Simulation summary

revTPSS gives chromium germanium carbide MAX phase a spin moment of Cr of 0.85 μB.

MS2 gives rhombohedral chromium(III) bromide a spin moment of Cr of 2.75 μB. Measurements on it find an ordered moment of 2.83 μB (rhombohedral BiI3 type, for Cr, polarized neutron diffraction).

AM05 predicts that L12 Pt₃Cr (space group Pm3̄m, no. 221) has a spin moment of Cr of 2.59 μB and a spin moment of Pt of 0.02 μB. When it is measured, the ordered moment is 2.22 μB (for Cr, 300 K, ordered alloy) and the ordered moment is 0.27 μB (Cu3Au type, for Pt, ordered state).

LAK gives 1T-chromium ditelluride (space group P3̄m1, no. 164) a spin moment of Cr of 3.18 μB.

PBE0 gives CrPdO₂ (space group R3̄m, no. 166) a spin moment of Cr of 2.42 μB. Experimentally, CrPdO2 (R-3m) has an ordered moment of 2.2 μB (for Cr, at 2 K, by neutron diffraction, on a single crystal).